Q: What does DFT-PBEsol give for CaMg2Sb2 (P-3m1)?
A: The lattice parameter along the a axis is 4.642 Å, the c-axis length is 7.463 Å, the volumetric mass density is 3.960 g cm⁻³ and the mean nearest-neighbour distance is 2.920 Å.
In the lab, CaMg2Sb2 (P-3m1) shows a = 4.66, c = 7.58 Å (CaAl2Si2 type, trigonal, literature diffraction) and a density of 3.95 g/cm³ (Al2CaSi2 type, direct density measurement).

Task: estimate the DFT-PBEsol result for Ti<sub>2</sub>CSn MAX phase (P6<sub>3</sub>/mmc) (-1% uniaxial strain along [0001]).
Answer: lattice parameter along the a axis 3.146 Å, c-axis length 13.49 Å, volumetric mass density 6.500 g cm⁻³, mean nearest-neighbour distance 2.320 Å, shortest Ti nearest-neighbour distance 2.122 Å and maximum distance from Ti to its first-shell neighbors 2.122 Å
Measurements on unstrained Ti2CSn (211 MAX phase, P63/mmc) find a density of 6.36 g/cm³ (theoretical density from lattice parameters). Measurements on unstrained Ti2CSn (P63/mmc) find a = 3.163, c = 13.675 Å.

Q: What does DFT-PBEsol give for tetragonal GaBP<sub>2</sub> (P-4m2) (at 4.5 GPa)?
A: The lattice parameter along the a axis is 3.428 Å, the c-axis length is 5.081 Å, the volumetric mass density is 3.963 g cm⁻³, the mean nearest-neighbour distance is 2.078 Å, the shortest B nearest-neighbour distance is 2.015 Å and the maximum distance from B to its first-shell neighbors is 2.015 Å.

Q: What does DFT-PBEsol give for marcasite-type FeSe2 (Pnnm)?
A: The lattice parameter along the a axis is 4.726 Å, the b is 5.694 Å, the c-axis length is 3.549 Å, the volumetric mass density is 7.435 g cm⁻³, the mean nearest-neighbour distance is 2.330 Å and the mean Se–neighbor distance (4 nearest neighbors) is 2.395 Å.
Experimentally, it has a = 4.783, b = 5.777, c = 3.579 Å (50 K, diffraction, on the paper's own axes) and a density of 7.134 g/cm³ (300 K).

Q: What does DFT-PBEsol give for rock-salt TiC?
A: The lattice parameter along the a axis is 4.293 Å, the volumetric mass density is 5.026 g cm⁻³, the mean nearest-neighbour distance is 2.147 Å, the shortest C nearest-neighbour distance is 2.147 Å and the maximum distance from C to its first-shell neighbors is 2.147 Å.
In the lab, TiC (Fm-3m) shows a = 4.32 Å and a density of 4.94 g/cm³ (cubic, single crystal, 298 K).

Q: What does DFT-PBEsol give for hexagonal La<sub>2</sub>O<sub>3</sub> (P-3m1)?
A: The lattice parameter along the a axis is 3.905 Å, the c-axis length is 6.036 Å, the volumetric mass density is 6.789 g cm⁻³, the mean nearest-neighbour distance is 2.418 Å, the shortest O nearest-neighbour distance is 2.348 Å and the maximum distance from O to its first-shell neighbors is 2.697 Å.
As measured, it has a = 3.937, c = 6.13 Å (hexagonal) and a density of 6.51 g/cm³ (hexagonal, X-ray).

Task: estimate the DFT-PBEsol result for KH (Fm-3m).
Answer: lattice parameter along the a axis 5.604 Å, volumetric mass density 1.514 g cm⁻³, mean nearest-neighbour distance 2.802 Å and mean H–neighbor distance (6 nearest neighbors) 2.802 Å
As measured, KH (Fm-3m) has a = 5.711 Å (rock salt) and a density of 1.42 g/cm³.

Q: What does DFT-PBEsol give for a Sb atom occupying a Ge lattice site in monoclinic Na<sub>2</sub>GeO<sub>3</sub> (Cm) (1 in 6)?
A: The lattice parameter along the a axis is 6.346 Å, the b is 10.99 Å, the c-axis length is 4.905 Å, the average distance from the dopant site to its 4 nearest neighbors is 1.991 Å and the ΔV/V (per-atom volumes) is 2.500 %.

Task: estimate the DFT-PBEsol result for normal spinel Al<sub>2</sub>MgO<sub>4</sub> (at 4.5 GPa).
Answer: lattice parameter along the a axis 8.045 Å, volumetric mass density 3.629 g cm⁻³, mean nearest-neighbour distance 1.913 Å, shortest O nearest-neighbour distance 1.911 Å, maximum distance from O to its first-shell neighbors 1.927 Å and volume change -2.212 %
Experimentally, Al2MgO4 (spinel, Fd-3m) at ambient pressure has a = 8.085 Å and a density of 3.6 g/cm³ (298 K).

Q: What does PBE+D3(BJ) give for Zn substituting for Ga (next to 1 Ga and 3 Te) in Ga2TeS (P-6m2) (under +1.5% of biaxial strain in the (0001) plane (on the ordered crystal's own axes), 6.25% Zn)?
A: The lattice parameter along the a axis is 3.907 Å, the average distance from the dopant site to its 4 nearest neighbors is 2.559 Å and the ΔV/V (per-atom volumes) is -0.453 %.

Task: estimate the DFT-r2SCAN result for tetragonal ScMgSe<sub>2</sub>I (I-4m2).
Answer: lattice parameter along the a axis 4.313 Å, c-axis length 15.95 Å, volumetric mass density 3.965 g cm⁻³, mean nearest-neighbour distance 2.671 Å, shortest Mg nearest-neighbour distance 2.580 Å and maximum distance from Mg to its first-shell neighbors 2.580 Å

Q: What does DFT-PBEsol give for cubic TiSrO<sub>3</sub> (Pm-3m)?
A: The lattice parameter along the a axis is 3.891 Å, the volumetric mass density is 5.172 g cm⁻³, the mean nearest-neighbour distance is 2.107 Å and the mean Ti–neighbor distance (6 nearest neighbors) is 1.946 Å.
In experiments on it, a = 3.904 Å (cubic perovskite) and the density is 5.12 g/cm³ (293 K).

Task: estimate the DFT-r2SCAN result for tetragonal ordered Sn<sub>0.5</sub>Ge<sub>0.25</sub>Si<sub>0.25</sub> (P-4m2) (+2% uniaxial strain along [001]).
Answer: lattice parameter along the a axis 4.269 Å, c-axis length 6.181 Å, volumetric mass density 4.983 g cm⁻³, mean nearest-neighbour distance 2.628 Å, shortest Ge nearest-neighbour distance 2.651 Å and maximum distance from Ge to its first-shell neighbors 2.651 Å

Q: What does DFT-PBEsol give for trigonal GaSrGeH (P3m1)?
A: The lattice parameter along the a axis is 4.199 Å, the c-axis length is 4.869 Å, the volumetric mass density is 5.159 g cm⁻³ and the mean Ge–neighbor distance (3 nearest neighbors) is 2.493 Å.

Q: What does DFT-r2SCAN give for cubic BiK<sub>3</sub> (at 1.5 GPa)?
A: The lattice parameter along the a axis is 8.347 Å, the volumetric mass density is 3.726 g cm⁻³, the mean nearest-neighbour distance is 3.614 Å, the shortest K nearest-neighbour distance is 3.614 Å, the maximum distance from K to its first-shell neighbors is 3.614 Å and the volume change is -8.761 %.
In the lab, BiK3 (Fm-3m) at ambient pressure shows a = 8.805 Å (powder X-ray diffraction). In the lab, BiK3 (hexagonal, P63/mmc) at ambient pressure shows a density of 2.98 g/cm³ (calculated (X-ray) density).

Task: estimate the DFT-PBEsol result for magnesite (MgCO<sub>3</sub>) (R-3c).
Answer: lattice parameter along the a axis 4.649 Å, c-axis length 14.88 Å, volumetric mass density 3.016 g cm⁻³, mean nearest-neighbour distance 1.454 Å, shortest C nearest-neighbour distance 1.293 Å and maximum distance from C to its first-shell neighbors 1.293 Å
In the lab, it shows a = 4.633, c = 15.013 Å (magnesite, single crystal, X-ray diffraction) and a density of 3.05 g/cm³ (magnesite, approximate specific gravity of mineral).